Calculated properties

We ran HLE17 on Sn₂Ir (Fm3̄m) (biaxially strained by +0.8% in the (001) plane) and found that its density of states within about 0.2 eV of the Fermi level is 0.408 states/eV per atom and its mean Fermi velocity is 7.973 10⁵ m/s.

We ran PBEsol on Zn₂CaP₂ (P3̄m1) (biaxially strained by -3% in the (0001) plane) and found that its lowest optical phonon at the zone centre (negative if imaginary) is 91.29 cm⁻¹, its mean lattice thermal conductivity at 300 K is 7.678 W/(m K), its lattice thermal conductivity across the c axis at 300 K is 8.834 W/(m K) and its mean lattice thermal conductivity at 300 K with a single isotope of each element is 7.923 W/(m K). Measurements on unstrained Zn2CaP2 (P-3m1) find a thermal conductivity of 3.3 W/(m K) (295 K, experimental lattice thermal conductivity).

When NbBiO₄ (Cmc2₁) is calculated with GW (G0W0@r²SCAN), the calculated least direct gap is 4.17 eV, the quasiparticle weight at valence top is 0.74, the quasiparticle weight at conduction bottom is 0.78, the calculated band gap with spin-orbit coupling is 3.58 eV and the calculated least direct gap with spin-orbit coupling is 4.16 eV. In experiments on NbBiO4 (P-1), the band gap is 3.36 eV (powder, diffuse reflectance). In experiments on NbBiO4 (phase not stated), the band gap is 3.5 eV.

When zinc at the gold position in AuSr₂ (I4/mcm) (1-in-8 replacement) is calculated with LDA (remark: doubtful: it includes the strain energy of another functional's geometry), the substitution energy is 1.53 eV.